DFT results

formula & space group & system & theory & result & expt. \\
\hline
ZnGeAs$_{2}$ & Pmm2, #25 & - & r²SCAN & volume per atom 22.5 A^3/atom & ZnGeAs2 (I-42d): volume 22.40 Å³/atom (diffraction) \\
PbSiO$_{3}$ & Pm-3m, #221 & (001) biaxial strain, ε$_{∥}$ = -4.5%, ε$_{⊥}$ = 0 & BLYP & calculated minimum direct band gap 3.142 eV & - \\